compound & symmetry & case & method & cell volume per atom [Å³ per atom] & experimental value \\
\hline
Pb$_3$MgS$_2$Se$_2$ & R$\bar{3}$m & - & DFT (r2SCAN) & 26 & - \\
BiSbSSe$_2$ & P2/m & - & r2SCAN+D3(BJ) & 27 & - \\
DyHg$_2$ & P6/mmm & - & DFT (r2SCAN) & 24 & volume 23.27 Å³/atom (diffraction) \\
YbRhF$_6$ & Fm$\bar{3}$m & - & DFT (r2SCAN) & 17 & - \\
Ce$_2$CrIrP$_2$O$_2$ & P$\bar{4}$m2 & - & DFT (r2SCAN) & 16 & - \\
SnB$_2$VO$_6$ & R$\bar{3}$ & -1.6% uniaxial strain along [0001] & hybrid DFT (HSE06) & 11 & - \\
LiCl & F$\bar{4}$3m & - & SCAN+rVV10 & 20 & LiCl (Fm-3m): volume 17.00 Å³/atom (diffraction) \\
KRhF$_4$ & P2$_1$/c & - & DFT (r2SCAN) & 14 & - \\